Computed values

Calculations on RuSeS in Pmn2_1 with DFT-r2SCAN yield a K0 of 154 GPa.
With DFT-r2SCAN, we obtain for ErCoIn5 in P4/mmm a K0 of 79 GPa.
Calculations on NbAgAu in P63/mmc with DFT-HSE06 yield a K0 of 169 GPa.
Calculations on Gd2SnI2 in P-3m1 with r2SCAN+rVV10 yield a K0 of 24 GPa.
Calculations on bixbyite lutetium oxide with BEEF-vdW yield a K0 of 145 GPa. In experiments on it, the bulk modulus is 144 GPa (powder, equation of state).
With PET-OMAD-S (machine-learned potential), we obtain for ZrCu2In in Fm-3m (at 8 GPa) a K0 of 157 GPa.
Calculations on Ag2CdSiTe3Se in Cm with r2SCAN+rVV10 yield a K0 of 47 GPa.
Calculations on Y2Pt5Ga4 in Fmmm with DFT-r2SCAN yield a K0 of 143 GPa.
With DFT-r2SCAN, we obtain for lithium sodium tetraborate in Fdd2 a K0 of 66 GPa.
Calculations on Ca2Rh3Ir3B4 in P2/m with DFT-r2SCAN yield a K0 of 224 GPa.
With SevenNet-0 (machine-learned potential), we obtain for K2InH5 in P4/mmm a K0 of 17 GPa.
With PET-OMAD-S (machine-learned potential), we obtain for NaTaN2 in R-3m a K0 of 136 GPa.
With DFT-r2SCAN, we obtain for Pt2Mo-type MoNi2 a K0 of 257 GPa.
With r2SCAN+rVV10, we obtain for C32H24Br4N8O10Zn in P-1 a K0 of 20 GPa.
With DFT-r2SCAN, we obtain for CoRhAl2 in Fm-3m a K0 of 187 GPa.
Calculations on HfCd in Cmcm with DFT-PBEsol yield a K0 of 99 GPa.
Calculations on Sc2Mg3Au2Zn in P-4m2 with DFT-r2SCAN yield a K0 of 80 GPa.
With DFT-r2SCAN, we obtain for CrB-type scandium monosilicide a K0 of 107 GPa.
Calculations on SrMgFe(PO4)2 in P-1 with r2SCAN+U yield a K0 of 89 GPa.
Calculations on Bi2VSbO8 in I-4 with PET-OMat-S+D3(BJ) (machine-learned potential) yield a K0 of 130 GPa.
With PET-OMat-S (machine-learned potential), we obtain for Pt3Au2Cu4 in C2/m a K0 of 172 GPa.
Calculations on Li2ThGeS4 in P2/m with DFT-PBEsol yield a K0 of 48 GPa.
Calculations on Na2CdOF2 in P4/nmm with r2SCAN+rVV10 yield a K0 of 83 GPa.
Calculations on Al5WO9 in P-3 with DFT-r2SCAN yield a K0 of 263 GPa.
With CHGNet 0.3.0 (machine-learned potential), we obtain for digadolinium carbide in R-3m a K0 of 32 GPa.
Calculations on TiZrInGa in P4mm with SevenNet-l3i5 (machine-learned potential) (remark: doubtful: it relaxed to a cell whose proportions differ from the given one's by over 8%) yield a K0 of 96 GPa.
With DFT-r2SCAN, we obtain for Rb2SrTa2O7 in I4/mmm a K0 of 97 GPa.
With DFT-r2SCAN, we obtain for YFe2GeC in Cmcm a K0 of 136 GPa.
Calculations on Ba8AuIn2 in C2/m with DFT-r2SCAN yield a K0 of 16 GPa.
With DFT-r2SCAN, we obtain for MnNi5Zn6 in Immm a K0 of 153 GPa.
Calculations on C12H8CoN4 in C2/c with r2SCAN+rVV10 yield a K0 of 21 GPa.
Calculations on Mg2CdZn2O5 in I-4m2 with DFT-HSE06 yield a K0 of 128 GPa.